crystal  symmetry  case  method  remark  result  measured
cubic tantalum monocarbide  -  under biaxial strain of +0.8% in the (001) plane  PET-OMAD-S (machine-learned potential)  -  lowest optical phonon at the zone centre (negative if imaginary) 536.5 cm⁻¹  -
Ti5SiSb2  I4/mcm  (100) surface  r2SCAN  -  surface energy 1.48 J/m2  -
Rb3IrF6  P21/c  -  r2SCAN  -  volume 19.0 Å³/atom  -
antimony telluroiodide  P3m1  -  r2SCAN+rVV10  -  lowest optical vibration at Γ 65 cm⁻¹; highest vibration at Γ, with the longitudinal shift 184 cm⁻¹; mean frequency of the polar vibrations 71 cm⁻¹  -
LuMg2Rh4Bi  R-3m  -  r2SCAN  -  net moment 0.00 μB/atom  -
wurtzite AlN  P63mc  -  r2SCAN+D3(BJ)  -  hole mass (harmonic mean over directions) 0.699 m_e  -
CeMn4Al8  I4/mmm  -  r2SCAN  -  energy of formation -0.35 eV/atom  -
fluorite-type stannic oxide  -  -  PBEsol  -  volume 11.0 Å³/atom  SnO2 (P42/mnm): volume = 11.91 Å³/atom (diffraction)
MgZr2CF4  R-3m  -  r2SCAN+rVV10  -  least plasma energy over polarisations 0.01 eV; share of sunlight that a flat surface absorbs 45 %; plasmonic quality −ε1/ε2 at 1550 nm 2.48; reflectance at 1550 nm 67 %; contrast of the reflectance between polarisations at 1550 nm 71 points  -
TlTiF6  R-3  -  r2SCAN  -  energy of formation -2.97 eV/atom  -
PbMgSe2  Pmn21  -  rev-vdW-DF2  -  energy of formation -0.88 eV/atom  -
ZnPTe3  C2/m  nanosheet, 2L  optB88-vdW  -  cleavage energy 0.32 J/m2  -
K4Ti2Ta2O11  R-3m  -  r2SCAN+U  -  volume 14.5 Å³/atom  -
θ-TaN  P-6m2  +0.75% uniaxial strain along [1-100]  PBE  -  theoretical band gap 0.00 eV  unstrained TaN (ε, hexagonal B35): band gap = 0 eV (a metal, no gap)
AlBP2  P3m1  -  PBE  -  volume 16.2 Å³/atom  -
ordered Mg0.5Zn0.5O  R-3m  -  PBEsol  without LO-TO splitting  top optical phonon 535 cm-1  -
L10 iron palladium  -  -  PBE  -  volume 13.9 Å³/atom  -
TbPt2Zn  Fm-3m  -  PBE  -  energy of formation -0.81 eV/atom  -
delafossite AgTaN2  R-3m  -  r2SCAN+rVV10  -  volume 13.3 Å³/atom  -
TiRu  Pm-3m  on the lattice of VRu  PBEsol  -  mean distance to the nearest neighbour 2.573 Å; mean distance from the Ti site to its 8 nearest neighbours 2.573 Å  -
B2 ScRu  -  under biaxial strain of +0.5% in the (001) plane  PBEsol  doubtful: the k-mesh, or the interpolation on it, may be too coarse  phonon-limited resistivity at 300 K 8.1 μΩ cm  -
PdGeS3  C2/m  -  r2SCAN  -  electronic permittivity by r2SCAN 5.02  -
Sr2CoO4  Ama2  -  r2SCAN+U  -  density 4.55 g/cm³; energy above competing phases 31 meV/atom  -
ThTc3C  Pm-3m  -  r2SCAN  -  net moment 0.00 μB/atom  -
CsCoFeO4  P63  -  r2SCAN  -  density 4.10 g/cm³; energy above competing phases 7 meV/atom; cohesive energy 4.60 eV/atom  -
MgAu4Sn5  R3m  -  r2SCAN  -  density 9.93 g/cm³; energy above competing phases 47 meV/atom; cohesive energy 3.34 eV/atom; states at Fermi level 0.35 per eV per atom  -
Lu2RhSn6  Cmmm  -  r2SCAN  -  net moment 0.00 μB/atom  -
ordered Hf0.5Zr0.5N  P63/mmc  -  r2SCAN  -  density 10.45 g/cm³; cohesive energy 7.32 eV/atom; states at Fermi level 0.147 per eV per atom  -
TlCuO  I-4  -  HSE06  -  theoretical band gap 1.50 eV  -
YSc2Se3Cl3  Pmmn  -  r2SCAN+rVV10  -  net moment 0.00 μB/atom  -
calcium zirconium oxide  R3c  temperature: 300  Boltzmann equation in r2SCAN  -  mean lattice thermal conductivity in r2SCAN at 300 K 8.7 W/(m K)  CaZrO3 (Pnma): thermal conductivity = 4.6 W/(m K) (commercial dielectric ceramic grade)
Ba2CaWO6  Fm-3m  -  r2SCAN  -  electronic permittivity by r2SCAN 4.18  -